DFT results

According to hybrid DFT (HSE06), Nb2NiGe2 (niobium nickel germanide) in #12 (remark: doubtful: it includes the strain energy of another functional's geometry) has an E_form of -0.5 eV atom⁻¹.

At the r2SCAN+rVV10 level, the (001) surface plane of CeYbSe3 (cerium ytterbium selenide) in #63 (outermost layer CeSe, subsurface Se) shows a vacuum work function of 4.2 eV.

At the hybrid DFT (HSE06) level, the (100) surface plane of MgZnS2 (magnesium zinc sulfide) in #115 (outermost layer ZnS, subsurface MgS, from the bulk band edges) shows an E_vac − E_CBM of 3.5 eV.

According to DD-r2SCANH, ZnV2O6 (zinc vanadium oxide) in #38 (+2% (001) biaxial strain, out-of-plane dimension fixed) has a theoretical energy gap of 4.6 eV. As measured, unstrained ZnV2O6 (C2/m) has a band gap of 2.09 eV (powder, diffuse reflectance).